Compound & Space group & Case & Theory & Remark & Result & measured \\
\hline
Sr$_{4}$Nb$_{2}$O$_{9}$ & P6$_{3}$/m & n-type carriers & HSE06+SOC & - & highest power factor over relaxation time (300 K) 4.7 ×10¹⁰ W/(m K² s); highest power factor over relaxation time (600 K) 8.5 ×10¹⁰ W/(m K² s); highest power factor over relaxation time (900 K) 8.5 ×10¹⁰ W/(m K² s) & - \\
Sr2Pt4GaAs3 & P-4m2 & - & r²SCAN & - & mean Bader basin volume (Sr) 17.7 Å³; mean Bader basin volume (Pt) 23.2 Å³; mean Bader basin volume (Ga) 14.7 Å³; mean Bader basin volume (As) 18.5 Å³ & - \\
C$_{10}$H$_{8}$N$_{2}$S$_{2}$ & P2$_{1}$/c & external pressure of 4.5 GPa & r²SCAN+D3(BJ) & - & volume 9 Å³/atom & C10H8N2S2 (P21/c) at ambient pressure: volume = 10.94 Å³/atom (153 K, diffraction) \\
K$_{3}$Fe$_{2}$O$_{4}$ & Fdd2 & - & r²SCAN+U & - & nearest neighbours (Fe–O) 1.89 Å; nearest neighbours (K–O) 2.64 Å & - \\
Au$_{8}$Zn$_{2}$Sn & C2/m & - & r²SCAN & - & plasma frequency 6.08 eV; rms Fermi velocity 10.2 ×10⁵ m/s; resistivity times mean free path 14.2 ×10⁻¹⁶ Ω m²; lowest plasma frequency 5.77 eV; highest plasma frequency 6.24 eV; resistivity times mean free path along best axis 13.1 ×10⁻¹⁶ Ω m² & - \\
C$_{8}$H$_{8}$Br$_{2}$N$_{4}$O$_{2}$Re & C2/c & - & r²SCAN+rVV10 & - & hole mass (along [10−1]) 1.2 m_e; hole mass (along b) 8.1 m_e; hole mass (at 28° from a) 37 m_e & - \\
amorphous In84Sn16 oxide & - & - & r²SCAN+rVV10 & a learned potential made the glass & density 6.87 g/cm³ & - \\
MgPb$_{3}$S$_{3}$Se & R3m & - & r²SCAN & - & hole mass (harmonic mean over directions) 0.214 m_e & - \\
Fr$_{2}$SiS$_{4}$ & C2/m & - & r²SCAN+rVV10 & - & electron density of states mass 3.0 m_e; effective density of conduction states at 300 K 1.3e+20 per cm³; distance to the next conduction band 0.15 eV; hole mass 1.7 m_e; hole density of states mass 3.4 m_e; effective density of valence states at 300 K 1.6e+20 per cm³ & - \\
Ti$_{2}$Se$_{3}$ & P2$_{1}$/m & - & r²SCAN & - & elastic constant (C11) 91.3 GPa; elastic constant (C12) 24.6 GPa; elastic constant (C13) 36.1 GPa; elastic constant (C22) 122 GPa; elastic constant (C23) 30.8 GPa; elastic constant (C33) 107 GPa & - \\
V$_{6}$RuCo & Pm$\bar{3}$ & +1% [001] uniaxial strain & PBEsol & - & volume 13 Å³/atom & - \\
Sn$_{3}$PSe$_{2}$ & I4/mmm & - & r²SCAN+rVV10 & - & interband ε2 (0.5 eV) 51; interband ε2 (0.75 eV) 30; interband ε2 (1 eV) 27; interband ε2 (1.25 eV) 16; interband ε2 (1.5 eV) 21; interband ε2 (2 eV) 44 & - \\
La$_{2}$Co$_{3}$CuGe$_{4}$ & P$\bar{4}$m2 & - & r²SCAN & - & largest spin moment within a sphere 1.64 μB & - \\
Sc$_{3}$Sn$_{4}$ & Cmcm & - & r²SCAN & - & reflectance (450 nm) 50 %; reflectance (550 nm) 49 %; reflectance (633 nm) 50 %; reflectance (650 nm) 50 % & - \\
Hf$_{4}$GaP & P4/mcc & - & r²SCAN & - & unscreened plasma energy of free electrons 3.36 eV; least unscreened plasma energy over polarisations 2.51 eV; lowest plasmon 18.67 eV; sunlight absorbed by an opaque piece 45 %; daylight through a 10 nm film 25 %; width of hyperbolic range 0.00 eV & - \\
CaMg$_{3}$Ge$_{2}$ & C2/m & - & r²SCAN & - & field gradient Vzz (Ca) 2.57 ×10²¹ V/m²; field gradient's asymmetry (Ca) 0.14; quadrupole coupling size (Ca) 2.54 MHz; highest NQR line (Ca) 0.543 MHz & - \\